Ti$_2$InN in R3m
functional: DFT-HSE06
lowest zone-center optical phonon frequency (negative if imaginary): 97.78 1/cm

zinc-blende aluminum phosphide
functional: DFT-PBEsol
volume per atom: 20 Å³/atom

Hg3ZnSeTe3 in Pmm2, +0.8% biaxial strain in the (001) plane
functional: GAM
lowest zone-center optical phonon frequency (negative if imaginary): 18.58 1/cm

Ba$_3$(BO$_3$)As in P6$_3$/mmc, (10-12) facet
functional: DFT-r2SCAN
surface ionization potential: 1.9 eV

InSe3 in P1
functional: r²SCAN+rVV10
∂E$_g$/∂p: 48.0 meV/GPa
computed derivative of the band gap with respect to ln V: -1.00 eV
computed change in the smallest direct energy gap per unit volumetric strain: -1.07 eV
modulus of hydrostatic compression: 20.8 GPa

Cs2ZnOs(CN)6 in Fm-3m
functional: DFT-r2SCAN
volume per atom: 19 Å³/atom

nickel disilicide (111) [Fm-3m]/BaAg$_5$(0001) [P6/mmm], fit 2
functional: r²SCAN+rVV10
W$_{sep}$: 1.94 J/m²
minimum interfacial distance: 2.44 angstrom
contact potential V$_c$: 0.636 eV

YPS in Pnma, neutral vacant S site, Wyckoff position 4c at (0.49, 0.25, 0.69), S-rich limit
functional: DFT-r2SCAN
unrelaxed defect formation energy: 4.12 eV
change in total magnetic moment: 0.0 Bohr magnetons

Ca$_2$Zn$_2$In in P4/mbm
functional: DFT-r2SCAN
near-Fermi-level density of states (DOS, window half-width ≈ 0.4 eV): 0.546 states/eV per atom

SrScF$_5$ in P-1, keeping the SrAuF$_5$ lattice
functional: DFT-HSE06
computed minimum direct energy gap: 6.176 eV

Mg$_3$Pt$_2$Zn in Cmmm
functional: DFT-r2SCAN
volume per atom: 16 Å³/atom

terbium orthoferrite (TbFeO$_3$) in Pnma
functional: r²SCAN+U
compression modulus: 196 GPa
expt.: bulk modulus 181 GPa (orthorhombic perovskite, powder, synchrotron XRD in diamond anvil cell)

Zr5Ti7O24 in Pc, interstitial Ti
functional: DD-RSH-CAM
E(+4/+3) - E$_{VBM}$: 4.11 eV
E$_{CBM}$ - E(+4/+3): 1.67 eV
E(+3/+2) - E$_{VBM}$: 4.13 eV
E$_{CBM}$ - E(+3/+2): 1.66 eV
E(+2/+1) - E$_{VBM}$: 4.45 eV
E$_{CBM}$ - E(+2/+1): 1.34 eV

Li$_2$Sc$_2$TiS$_6$ in C2/m
functional: DFT-r2SCAN
energy above hull (E$_{hull}$): 24 meV per atom
cohesive energy of the solid: 4.91 eV/atom
volumetric mass density: 2.75 g/cm^3

Sr$_3$CaPd in C2/m
functional: DFT-r2SCAN
density of states at the Fermi level: 0.62 per eV per atom

Ti$_6$Ni$_5$Pd in C2/m
functional: DFT-r2SCAN
density of states at the Fermi level: 0.71 per eV per atom

Ba$_2$Ag$_3$Al$_4$Sn in C222, In substituting for Al (site 3 of 3), 1/12 substitution
functional: MS1
remark: doubtful: it includes the strain energy of another functional's geometry
substitution energy E$_{sub}$: -0.3 eV

Fe$_6$GeSi in P4/mmm
functional: DFT-r2SCAN
avg. Bader vol. (Fe): 11.0 Å^3
avg. Bader vol. (Ge): 14.3 Å^3
avg. Bader vol. (Si): 13.0 Å^3

Y$_2$GaSi in Amm2
functional: DFT-r2SCAN
C11: 173 GPa
C12: 51.3 GPa
C13: 28.9 GPa
C22: 142 GPa
C23: 45.8 GPa
C33: 176 GPa

FeScIn$_2$O$_6$ in R3
functional: r²SCAN+U
energy above hull (E$_{hull}$): 55 meV per atom
volumetric mass density: 6.00 g/cm^3

Ag$_2$Cu$_3$ in P4/mmm, (100) facet, 9.7 Å thick film
functional: DFT-PBEsol
near-Fermi-level density of states (DOS, window half-width ≈ 0.2 eV): 0.323 states/eV per atom

Y$_2$AgNpO$_8$ in C2/m
functional: DFT-r2SCAN
minimum neptunium–oxygen bond distance d$_{min}$: 1.86 angstrom
minimum silver–oxygen bond distance d$_{min}$: 2.00 angstrom
minimum yttrium–oxygen bond distance d$_{min}$: 2.20 angstrom

Rb$_4$KF$_6$ in R-3c
functional: DFT-HSE06
computed E$_g$ (one spin channel): 8.53 eV

HfNb$_2$ in I4/mmm
functional: DFT-r2SCAN
orbital-resolved DOS at E$_F$ for Hf 5d (eV⁻¹ per Hf atom): 1.20
orbital-resolved DOS at E$_F$ for Nb 4d (eV⁻¹ per Nb atom): 1.15

P63/mmc ScTe(10-10) on I222 Ag2BaSnSe4(010)
functional: r²SCAN+rVV10
minimum interfacial distance: 2.69 angstrom
interface dipole (ID): -0.63 eV

CdCu2GeSeS3 in Cm, No. 8
functional: DFT-r2SCAN
magnetic moment: 0.0 μ_B/atom

diiron nitride (Fe$_2$N) in P-1
functional: DFT-r2SCAN
computed bandgap energy: 0.0 eV

KHo$_2$CuSe$_4$ in Cmcm
functional: r²SCAN+rVV10
volume per atom: 25 Å³/atom
expt.: volume 25.16 Å³/atom (diffraction)

Li$_2$YAlSe$_2$S$_2$ in C2
functional: DFT-HSE06
lowest zone-center optical phonon frequency (negative if imaginary): 78.38 1/cm

Cr$_2$Ni$_9$Ga in P4/mmm
functional: DFT-r2SCAN
Cr atomic magnetic moment μ(Cr): 2.50 Bohr magnetons

Nb$_2$Sn$_3$S$_6$Se$_4$ in Cm
functional: DFT (LDA)
remark: doubtful: the gap is so narrow that the bands may be crossed or inverted
computed minimum direct energy gap: 0.265 eV

Ca2PdAu3In2 in P3m1, at 4 GPa
functional: PBEsol+SOC
near-Fermi-level density of states (DOS, window half-width ≈ 0.2 eV): 0.470 states/eV per atom